Computed values

Q: What does r2SCAN+rVV10 give for trigonal Ge2 I2 Te1 (#164)?
A: The net magnetization is 0.0 μB per atom.

Q: What does r²SCAN give for rhombohedral sodium azide (+1.6% (0001) biaxial strain)?
A: The strain perpendicular to the (0001) plane is -0.681 %.

Q: What does GGA-PBEsol give for O3-sodium cobalt oxide?
A: The lowest optical-branch frequency at the BZ center (negative for an imaginary mode) is 197.8 cm⁻¹, the lattice thermal conductivity at 300 K, averaged over x, y and z is 35.12 W m-1 K-1, the phonon thermal conductivity perpendicular to the c-axis at 300 K is 46.18 W m-1 K-1, the phonon thermal conductivity along the c-axis at 300 K is 13.02 W m-1 K-1 and the isotopically pure lattice thermal conductivity κ_pure at 300 K, averaged over x, y and z is 35.15 W m-1 K-1.
Measurements on NaCoO2 (R-3m) find a thermal conductivity of 37 W/(m K) (in the basal plane, 300 K).

Q: What does rev-vdW-DF2 give for monoclinic In1 Se1 Te1 Tl1 (#8)?
A: The ΔHf is -0.4 eV per atom.

Q: What does r²SCAN give for LiBaPdPb2 (P4/nmm)?
A: The mass per unit volume is 8.08 g/cm^3, the formation energy with respect to competing phases is 52 meV per atom, the crystal binding energy relative to isolated atoms is 3.21 eV per atom and the electronic density of states at the Fermi level N(EF) is 0.57 per eV per atom.

Q: What does r2SCAN's bands with HSE06's correction to the gap (with spin-orbit coupling) give for monoclinic In2 Na3 O6 Y1 (#12) (temperature: 300, carriers: electrons, doping: 19)?
A: The theoretical Eg^SOC is 4.06 eV.

Task: estimate the GGA-PBEsol result for LuBi2O4Br (P4/mmm).
Answer: elastic constant C33 85.91 GPa, elastic constant C44 30.04 GPa, ν (Hill average) 0.263, longitudinal wave speed cL in a polycrystal 3.843 km/s, transverse wave speed cT in a polycrystalline solid 2.178 km/s and θD^el 282.1 K

Task: estimate the r2SCAN+rVV10 result for orthorhombic As1 Ga3 Sb2 (#36).
Answer: electron DOS mass 0.22 m₀, effective electron mass mn* in the direction of lowest mass 0.09 m₀, electron effective mass in the heaviest direction 0.68 m₀, interband spacing to the next-higher band at the electron band edge 0.03 eV, hole density-of-states effective mass 0.57 m₀ and minimum eigenvalue of the hole effective-mass tensor 0.34 m₀

Q: What does r2SCAN+rVV10 give for tetragonal Au4 I5 Tl1 (#113)?
A: The mass per unit volume is 8.16 g/cm^3, the formation energy with respect to competing phases is 34 meV per atom and the crystal binding energy relative to isolated atoms is 2.63 eV per atom.

Task: estimate the PET-OMAD-S (machine-learned potential) result for substitutional Zr on the Nb site (Zr_Nb) in cubic niobium carbide (substituted fraction x = 1/16).
Answer: energy of substitution -0.9 eV

Q: What does r²SCAN give for MgRuRhSb (P4/nmm)?
A: The net magnetization is 0.0 μB per atom.

Task: estimate the PET-OMat-S (machine-learned potential) result for trigonal C1 N2 Nb1 Ti2 (#156).
Answer: lowest optical-branch frequency at the BZ center (negative for an imaginary mode) 121.0 cm⁻¹